Simulation summary

La2Ca3 (R-3m, rhombohedral), under an applied pressure of 2 GPa by r2SCAN meta-GGA => lattice parameter a 3.737 angstrom, lattice parameter c 46.55 angstrom, D_calc 3.521 g/cc, average nearest-neighbour interatomic distance 3.675 angstrom, shortest Ca nearest-neighbour distance 3.737 angstrom, d_max from Ca to its first coordination shell 3.839 angstrom
Ba2BiSbO6 (R-3), -2% biaxial strain in the (0001) plane by r2SCAN meta-GGA => lattice parameter a 5.958 angstrom, lattice parameter c 15.05 angstrom, D_calc 7.552 g/cc, average nearest-neighbour interatomic distance 2.170 angstrom, lattice strain perpendicular to the (0001) planes 2.151 % [experiment: unstrained Ba2BiSbO6 (R-3): a = 6.057, c = 14.781 Å (diffraction)]
Ba2TlNbO6 (I4/m) by HSE06 hybrid DFT => lattice parameter a 5.917 angstrom, lattice parameter c 8.441 angstrom, D_calc 7.507 g/cc, average nearest-neighbour interatomic distance 2.169 angstrom
Au2Ho (I4/mmm, tetragonal) by PBE+D3 => lattice parameter a 3.673 angstrom, lattice parameter c 8.950 angstrom [experiment: a = 3.676, c = 8.934 Å (CaC2 type)]
matlockite-type BaClF (P4/nmm, tetragonal) by r2SCAN0 => lattice parameter a 4.394 angstrom, lattice parameter c 7.219 angstrom [experiment: a = 4.39, c = 7.23 Å (E0_1 type)]
Al8Ta2W (C2/m, monoclinic), -3% uniaxial strain parallel to [001] by r2SCAN meta-GGA => lattice parameter a 9.311 angstrom, length of lattice vector b 3.835 angstrom, lattice parameter c 9.629 angstrom, D_calc 7.509 g/cc, average nearest-neighbour interatomic distance 2.666 angstrom, shortest Al nearest-neighbour distance 2.651 angstrom
SnGa5Ba5 (P-6m2, hexagonal), (0001) in-plane biaxial strain of +1.2% by r2SCAN meta-GGA => lattice parameter a 6.069 angstrom, lattice parameter c 10.91 angstrom, D_calc 5.506 g/cc, average nearest-neighbour interatomic distance 3.138 angstrom, shortest Ba nearest-neighbour distance 3.504 angstrom, d_max from Ba to its first coordination shell 4.472 angstrom [experiment: unstrained SnGa5Ba5 (P-6m2): a = 5.995, c = 10.86 Å (diffraction)]
Al3Ga5Sb4As4 (Amm2, orthorhombic), -3% uniaxial strain parallel to [100] by r2SCAN meta-GGA => lattice parameter a 4.056 angstrom, length of lattice vector b 16.73 angstrom, lattice parameter c 11.98 angstrom, D_calc 4.967 g/cc, average nearest-neighbour interatomic distance 2.510 angstrom, shortest Sb nearest-neighbour distance 2.596 angstrom
Fe2BP3O12 (P6_3/m, hexagonal) by BEEF-vdW => lattice parameter a 8.133 angstrom, lattice parameter c 7.561 angstrom [experiment: a = 8.031, c = 7.409 Å (hexagonal)]
Ag2HfSe3 (C2/m), at 3 GPa by r2SCAN meta-GGA => lattice parameter a 19.76 angstrom, length of lattice vector b 3.865 angstrom, lattice parameter c 7.006 angstrom, D_calc 7.844 g/cc, average nearest-neighbour interatomic distance 2.573 angstrom, shortest Hf nearest-neighbour distance 2.530 angstrom
Ni2PtMn (C2/m, monoclinic) by r2SCAN meta-GGA => lattice parameter a 5.223 angstrom, length of lattice vector b 5.225 angstrom, lattice parameter c 3.681 angstrom, D_calc 12.15 g/cc, average nearest-neighbour interatomic distance 2.607 angstrom, average distance from Pt to its 12 nearest neighbors 2.609 angstrom
Ag2Nb3 (I4/mmm, tetragonal) by r2SCAN meta-GGA => lattice parameter a 3.376 angstrom, lattice parameter c 15.52 angstrom, D_calc 9.285 g/cc, average nearest-neighbour interatomic distance 2.810 angstrom, minimum interatomic distance 2.802 angstrom
Mo3SSe5 (Cm) by r2SCAN+D3(BJ) => lattice parameter a 13.04 angstrom, length of lattice vector b 3.283 angstrom, lattice parameter c 9.966 angstrom, D_calc 6.572 g/cc, average nearest-neighbour interatomic distance 2.482 angstrom, interaxial angle β in the conventional cell 122.1 °
IrO3 (R-3c, rhombohedral), (11-20) in-plane biaxial strain of -1% by r2SCAN meta-GGA => lattice parameter a 4.795 angstrom, lattice parameter c 12.66 angstrom, D_calc 9.429 g/cc, average nearest-neighbour interatomic distance 1.911 angstrom, shortest O nearest-neighbour distance 1.909 angstrom, d_max from O to its first coordination shell 1.916 angstrom
wurtzite MgTe (P63mc) by revTPSS => lattice parameter a 4.602 angstrom, lattice parameter c 7.440 angstrom [experiment: a = 4.53, c = 7.36 Å (wurtzite (B4))]
Fe4Ti3P4 (Immm, orthorhombic), Mo-for-Ti substitution (6-fold site), 1-in-9 replacement by r2SCAN meta-GGA => lattice parameter a 3.558 angstrom, length of lattice vector b 6.305 angstrom, lattice parameter c 11.69 angstrom, average distance from the dopant site to its 6 nearest neighbors 2.578 angstrom, volume change per atom -0.373 %
Co3Ni (Pm-3m), at 4.5 GPa by r2SCAN meta-GGA => lattice parameter a 3.475 angstrom, D_calc 9.317 g/cc, average nearest-neighbour interatomic distance 2.457 angstrom, shortest Co nearest-neighbour distance 2.457 angstrom, d_max from Co to its first coordination shell 2.457 angstrom, volume strain εV -1.919 %
AlZnScO4 (R3m, rhombohedral), -2.4% uniaxial strain parallel to [0001] by r2SCAN meta-GGA => lattice parameter a 3.247 angstrom, lattice parameter c 24.70 angstrom, D_calc 4.447 g/cc, average nearest-neighbour interatomic distance 1.910 angstrom, shortest Al nearest-neighbour distance 1.832 angstrom, d_max from Al to its first coordination shell 1.875 angstrom
SnInBr3 (R-3, rhombohedral) by DFT (PBEsol) => lattice parameter a 7.728 angstrom, lattice parameter c 21.46 angstrom, D_calc 4.248 g/cc, average nearest-neighbour interatomic distance 2.960 angstrom, minimum interatomic distance 2.893 angstrom
Li (Im-3m, cubic) by AM05 => lattice parameter a 3.453 angstrom [experiment: a = 3.51 Å (298 K)]
PdNi7Si8 (Cm) by r2SCAN meta-GGA => lattice parameter a 11.31 angstrom, length of lattice vector b 6.666 angstrom, lattice parameter c 5.217 angstrom, D_calc 6.268 g/cc, average nearest-neighbour interatomic distance 2.281 angstrom, interaxial angle β in the conventional cell 90.11 °
BiLi2SbS4 (P2/m, monoclinic) by r2SCAN meta-GGA => lattice parameter a 6.695 angstrom, length of lattice vector b 3.923 angstrom, lattice parameter c 6.794 angstrom, D_calc 4.676 g/cc, average nearest-neighbour interatomic distance 2.730 angstrom, interaxial angle β in the conventional cell 109.8 °
PdNa2S2 (Cmc2_1, orthorhombic) by r2SCAN meta-GGA => lattice parameter a 3.552 angstrom, length of lattice vector b 10.33 angstrom, lattice parameter c 10.87 angstrom, D_calc 3.608 g/cc, average nearest-neighbour interatomic distance 2.566 angstrom